DFT results

compound, symmetry, theory, volume [Å³ per atom], measured
K2MnTe2, #72, r2SCAN+rVV10, 35.5, volume 36.25 Å³/atom (diffraction)